Calculated properties

Crystal; Symmetry; System; Functional; V/N [Å3/atom]; expt.
rock-salt TaC; Fm-3m; -; HSEsol; 10.8; volume 11.04 Å³/atom (diffraction)
Li₃O₄V; P2/c, #13; uniaxial strain ∥ [010]: -3%; DFT-r2SCAN; 8.2; unstrained Li3O4V (Pmn21): volume 10.65 Å³/atom (diffraction)
NbPt; Amm2, #38; -; r²SCAN+SOC; 16.6; -
AcLiN₄Pu₂; Cmcm, #63; -; DFT-r2SCAN; 14.7; -